| compound | space group | system | measured | method | remark | result |
|---|---|---|---|---|---|---|
| intermetallic Ba2PtIn7 | P-4m2, #115 | - | - | r2SCAN | - | volume-specific absorption cross-section σ_abs/V of a small sphere in H₂O (400–700 nm) 17 μm²/μm³; volume-specific absorption cross-section σ_abs/V of a small sphere in H₂O (700–1350 nm) 5.5 μm²/μm³ |
| intermetallic Ba2CaAu | P4mm, #99 | - | - | r2SCAN | - | mean atomic volume 41.6 Å³/atom |
| barium palladium oxide (BaPdO3) | P63cm, #185 | for T = 600 K | - | r2SCAN | - | a-axis lattice thermal conductivity of a single 100 nm grain 1.1 W m-1 K-1; lattice thermal conductivity κL of an individual 100 nm crystallite along the b axis 1.1 W m-1 K-1; lattice thermal conductivity κL of an individual 100 nm crystallite along the c axis 12 W m-1 K-1 |
| H5O8P2Tl | C2/c, #15 | - | - | r2SCAN | - | hole eff. mass (c direction) 4.6 m0; mh* normal to the bc plane 8.9 m0; hole effective mass along b 16 m0 |
| MoSSe | Pmma | sheet, 2 layers | - | rev-vdW-DF2 | - | surface ionization energy 5.49 eV |
| O2Sc4Si3Y2 | I4/mmm, #139 | - | - | r2SCAN | - | E_form -1.73 eV/atom |
| ordered ZnSn0.5Si0.5As2 | I-42m, #121 | holes | - | HSE06 + SOC | - | max. power factor/τ (Seebeck magnitude ≥ 100 μV/K, T = 300 K) 6.9 ×10¹⁰ W/(m K² s); max. power factor/τ (Seebeck magnitude ≥ 100 μV/K, T = 600 K) 29 ×10¹⁰ W/(m K² s) |
| MgZn3O4 | P-43m | - | - | PBEsol | - | frequency of the lowest Γ-point optical mode (negative values denote imaginary frequencies) 129.2 cm-1 |
| zinc lead phosphide (ZnPbP2) | I-42d, #122 | under biaxial strain of +3% in the (001) plane | - | r2SCAN | without LO-TO splitting | highest optical phonon frequency at Γ 317 cm-1 |
| Hg2ZnS3 | P3m1 | holes | - | HSE06 + SOC | - | Seebeck coefficient at 600 K and a carrier concentration of 1e+18 cm⁻³ 634 uV/K; Seebeck coefficient at 600 K and a carrier concentration of 1e+19 cm⁻³ 436 uV/K; Seebeck coefficient at 600 K and a carrier concentration of 1e+20 cm⁻³ 242 uV/K; Seebeck coefficient at 600 K and a carrier concentration of 1e+21 cm⁻³ 78 uV/K |
| intermetallic CuNiGaAl | P4mm, #99 | - | - | LDA | - | density of states within about 0.2 eV of the Fermi energy 0.227 states/eV per atom; Fermi-surface average of vF 8.976 10⁵ m/s |
| (101) β-MoNi4 surface | - | 8.9 Å thick layer | bulk MoNi4 (I4/m): band gap 0 eV (metallic, no gap) | PBEsol | - | computed bandgap energy 0.00 eV |
| TaPd2Au | Pmmm | - | - | r2SCAN | - | reflectance at a wavelength of 450 nm 51 %; reflectance at a wavelength of 550 nm 54 %; reflectance at a wavelength of 633 nm 51 %; reflectance at a wavelength of 650 nm 50 % |
| TaPd5 | Cmmm | - | - | r2SCAN | - | stiffness matrix element C44 85.1 GPa; stiffness matrix element C55 109 GPa; stiffness matrix element C66 99.8 GPa |
| SrCuGa | P-62m | - | - | r2SCAN | - | ωp 4.23 eV; rms Fermi velocity ⟨v_F²⟩^(1/2) 5.51 ×10⁵ m/s; ρ0 × λ 16.3 ×10⁻¹⁶ Ω m²; smallest intraband plasma frequency 4.13 eV; largest principal value of ωp 4.28 eV; ρλ along the most favorable axis 14.9 ×10⁻¹⁶ Ω m² |
| lithium strontium lead chloride (Li2SrPbCl6) | R3, #146 | - | - | r2SCAN+rVV10 | - | hole effective mass in the ab plane 3.0 m0; hole eff. mass (c direction) 35 m0 |